{"compound": "TlThCl5", "space_group": "#71", "method": "r2SCAN+rVV10", "EFG Vzz (Tl) [×10²¹ V/m²]": 8.29, "Tl quadrupolar asymmetry parameter ηQ": 0.32, "EFG Vzz (Th) [×10²¹ V/m²]": 33.1, "Th quadrupolar asymmetry parameter ηQ": 0.16, "magnitude of CQ(Th) [MHz]": 2487, "highest ν_NQR(Th) [MHz]": 742}
{"compound": "Zr5NiSb9", "space_group": "#85", "method": "DFT (r2SCAN)", "bulk modulus K [GPa]": 97}
{"compound": "Lu3O4Br", "space_group": "#123", "method": "r2SCAN+D3(BJ)-ATM", "lowest zone-centre optic mode frequency (negative when imaginary) [cm-1]": -46.07, "one-third of the trace of the high-frequency dielectric tensor": 4.187, "n_avg (long-wavelength limit, mean over directions)": 2.046, "birefringence Δn (ne − no)": -0.174}
{"compound": "NiSiTe", "space_group": "Pca21", "method": "DFT (r2SCAN)", "average phonon wavenumber [cm-1]": 203, "TD derived from the average phonon frequency [K]": 390, "largest frequency gap in the phonon band structure [cm-1]": 32, "ZPVE [meV per atom]": 37.8, "cV(298 K) [J g⁻¹ K⁻¹]": 0.319}
{"compound": "amorphous In32Zn29Sn28Zr11 oxide", "method": "r2SCAN+rVV10", "remark": "a learned potential made the glass", "density [g/cc]": 6.392, "elastic modulus [GPa]": 119.010, "average cation coordination number": 5.476, "average bond distance [Å]": 2.090, "energy of formation from the elements [eV/atom]": -1.964}
{"compound": "TaWB2", "space_group": "#26", "method": "DFT (r2SCAN)", "density [g/cc]": 14.90, "energy above the lowest-energy combination of other phases [meV per atom]": 8, "atomization energy per atom [eV/atom]": 7.68, "density of states at the Fermi energy [per eV per atom]": 0.36}
{"compound": "SrZr2N2S2", "space_group": "#166", "method": "DFT (r2SCAN)", "cell volume per atom [A^3/atom]": 17.4}
{"compound": "ZrGeO4(001) on top of HfS3(001)", "method": "r2SCAN+rVV10", "work of interfacial separation [J m-2]": 0.352, "minimum atom–atom distance between film and substrate [Å]": 3.09, "interface dipole potential [eV]": 0.234}
{"compound": "AuCd-type NbPt", "system": "+0.8% uniaxial strain along [001]", "method": "hybrid DFT (HSE06)", "lowest zone-centre optic mode frequency (negative when imaginary) [cm-1]": 79.72}
{"compound": "CuHgAs", "space_group": "P63mc", "method": "DFT (LDA)", "N(E) within ~0.2 eV of EF [states/eV per atom]": 0.310}
{"compound": "Y2MgIr4Ga3", "space_group": "#115", "method": "DFT (r2SCAN)", "imaginary part of the interband dielectric function at 0.5 eV": 50, "imaginary part of the interband dielectric function at 0.75 eV": 36, "imaginary part of the interband dielectric function at 1 eV": 26, "imaginary part of the interband dielectric function at 1.25 eV": 23, "imaginary part of the interband dielectric function at 1.5 eV": 23, "imaginary part of the interband dielectric function at 2 eV": 22}
{"compound": "Sr4CuGa3", "space_group": "Pmm2", "method": "DFT (r2SCAN)", "bulk resistivity times mean free path along the axis where the product is largest [×10⁻¹⁶ Ω m²]": 73.0}
{"compound": "ScZnAl", "space_group": "#71", "method": "DFT (r2SCAN)", "remark": "the magnetic order is undecided", "max. atomic moment [μB]": 0.09, "volume magnetization μ0M [T]": 0.03, "unsigned degree of spin polarisation at EF [%]": 10, "magnetic energy difference ΔE = E_other − EFM (lowest-energy other order) [meV per magnetic atom]": 1}
{"compound": "BaLa2CuO5", "space_group": "#62", "system": "temperature: 300", "method": "Boltzmann equation in PET-OMat, on a structure that the potential relaxed and DFT didn't", "off-diagonal fraction κOD/κL at 300 K (phonon Boltzmann transport, MLFF) [%]": 42.45, "four-phonon scattering rate normalized to the total rate for heat-carrying phonons at 300 K (BTE with MLP force constants) [%]": 13.1, "phonon mean free path at which the normalized cumulative κL reaches 0.5 (BTE with an MLFF, T = 300 K) [nm]": 3.2, "κph(300 K) along a from Boltzmann transport with a machine-learned force field [W m-1 K-1]": 1.31, "lattice thermal conductivity along the b axis at 300 K from the Boltzmann transport equation with a machine-learning potential [W m-1 K-1]": 1.51, "MLIP-based BTE lattice thermal conductivity along c at 300 K [W m-1 K-1]": 1.01}
{"compound": "Cs2HgTaBr6", "space_group": "#59", "method": "r2SCAN+rVV10", "maximum integrated spin magnetization within an atomic sphere [μB]": 0.60}
{"compound": "Rb3HS", "space_group": "#2", "method": "r2SCAN+rVV10 shifted to the HSE06 gap", "direct absorption edge (α = 1 μm⁻¹) [eV]": 3.87, "calculated absorption onset relative to the band gap [eV]": 0.16, "direct absorption edge (α = 10 μm⁻¹) [eV]": 4.02, "direct contribution to the absorption coefficient at 589 nm [per μm]": 0.00, "theoretical maximum power conversion efficiency of a 0.5 μm thick solar cell from direct absorption [%]": 0.1}
{"compound": "Na2CuCoF7", "space_group": "C2/c", "method": "r2SCAN+U", "energy above the lowest-energy combination of other phases [meV per atom]": 4}
{"compound": "GaN covered by amorphous Sr0.9Ga0.1O1.05", "method": "r2SCAN with hybrid band edges", "remark": "a learned potential made the glass; this method failed a lab check: barrier for electrons", "conduction band offset (barrier for electrons) [eV]": 1.203}
{"compound": "HfFe4In", "space_group": "F-43m", "method": "DFT (r2SCAN)", "E_form [eV/atom]": -0.11}
{"compound": "half-Heusler ZrCoSb", "space_group": "F-43m", "experiment": "bulk modulus 135 GPa", "method": "MS2", "bulk modulus K [GPa]": 147}
{"compound": "TiAl on CdSe(000-1)", "method": "DFT (r2SCAN)", "interfacial energy per unit area (γ_int) [J m-2]": -0.0811}
{"compound": "BaZnCl4", "space_group": "#60", "method": "r2SCAN+rVV10", "Ba phonon band center [cm-1]": 83, "Zn phonon band center [cm-1]": 152, "Cl phonon band center [cm-1]": 158}
{"compound": "MoFeNi14", "space_group": "#123", "method": "DFT (r2SCAN)", "shortest Ni–Ni distance [Å]": 2.46, "NN Fe–Ni separation [Å]": 2.49, "NN Mo–Ni separation [Å]": 2.49}
{"compound": "Sc4Sb2AsTe", "space_group": "#10", "system": "W replacing Sc (next to 2 As, 3 Sb and 1 Te), 1 in 16", "method": "hybrid DFT (HSE06)", "remark": "doubtful: it includes the strain energy of another functional's geometry", "substitution energy E_sub [eV]": 4.87}